{"compound": "V₃O₅F", "space_group": "Pmn2₁, #31", "method": "r2SCAN+U", "NN V–O separation [Å]": 1.74, "NN V–F separation [Å]": 2.07}
{"compound": "orthorhombic strontium zirconium oxide", "space_group": "Pnma, #62", "method": "r2SCAN", "dE_g/dP [meV/GPa]": 17.7, "computed band gap volume deformation potential [eV]": -2.83, "computed volume deformation potential of the minimum direct band gap [eV]": -3.22, "bulk modulus B [GPa]": 160, "expt.": "bulk modulus 157 GPa (powder, quoted from McKnight et al. and Knight and Bull)"}